nabimusaite (KCa12Si4O26S2F) | r2SCAN | electron density of states mass 0.55 m_e | effective density of conduction states at 300 K 1e+19 per cm³ | distance to the next conduction band 0.61 eV | hole mass 12 m_e | hole density of states mass 16 m_e | effective density of valence states at 300 K 1.6e+21 per cm³
GaCu2BSe4 (#82), electron carriers | HSE06 + SOC | Seebeck coefficient at 600 K (doping 1e+18 per cm³) -364 μV/K | Seebeck coefficient at 600 K (doping 1e+19 per cm³) -189 μV/K | Seebeck coefficient at 600 K (doping 1e+20 per cm³) -109 μV/K
VRu3Ga2 (P4/mmm) | r2SCAN | states at the Fermi level 0.39 per eV per atom
RhLi (#187) | r2SCAN | energy of formation -0.17 eV/atom
AgSc2Y (#99) | r2SCAN | states at the Fermi level per eV per atom of its element (Y 4d) 1.23 | states at the Fermi level per eV per atom of its element (Sc 3d) 0.83 | states at the Fermi level per eV per atom of its element (Ag 4d) 0.060
Zn2InGaO5 (Cm) | HSE06 | computed band gap 2.36 eV; vs expt.: Zn2InGaO5 (P63/mmc): band gap 3.16 eV (powder, diffuse reflectance)
Pt3Sn4 (C2/m) | r2SCAN | electrons per atom (filled shells, Pt 5d) 9.0 | band centre from the Fermi level (filled shells, Pt 5d) -3.75 eV | electrons per atom (filled shells, Sn 5s) 1.5 | band centre from the Fermi level (filled shells, Sn 5s) -7.50 eV | electrons per atom (filled shells, Sn 5p) 2.5 | band centre from the Fermi level (filled shells, Sn 5p) -3.76 eV
CoB4O7 (Cmcm), (110) surface, ending in BO over 3 O | r2SCAN+U | outer atoms move out from slab middle (O) -0.04 Å | outer atoms move out from slab middle (B) -0.33 Å